r²SCAN run on monoclinic Na2ZrCl6 finished: calculated E_gap = 4.00 eV
HSE run on rock-salt SrTe in Fm-3m finished: calculated E_gap = 2.48 eV [lab value: smallest direct gap = 3.6 eV (optical spectroscopy)]
r²SCAN run on YAuS2 in #166 finished: calculated E_gap = 2.14 eV
HSE run on Pb4PdSe4 in #215 finished: calculated E_gap = 0.00 eV
r²SCAN run on Tl6TeO6 in #148, +2.25% [1-100] uniaxial strain, lateral dimensions fixed finished: calculated E_gap = 1.84 eV
r²SCAN run on Ni11Ga9 in P4/m finished: calculated E_gap = 0.00 eV
r2SCAN+rVV10 run on Ba2SrCl6 in I4/mmm finished: calculated E_gap = 5.80 eV
r²SCAN run on c-Zr3N4 in #220 finished: calculated E_gap = 1.01 eV [lab value: band gap = 1.6 eV (cubic (c-Zr3N4))]
HSE run on NaLaS2 in #194 finished: calculated E_gap = 3.10 eV
HSE run on KLuF4 in #63 finished: calculated E_gap = 8.30 eV
HSE run on GaPN2 in Cc finished: calculated E_gap = 2.75 eV
HSE06+D3 run on MoSeS in P-6m2 finished: calculated E_gap = 1.07 eV [lab value: MoSeS (P3m1): optical gap = 1.78 eV (film, 1 layer, 0 K, photoluminescence of the neutral exciton)]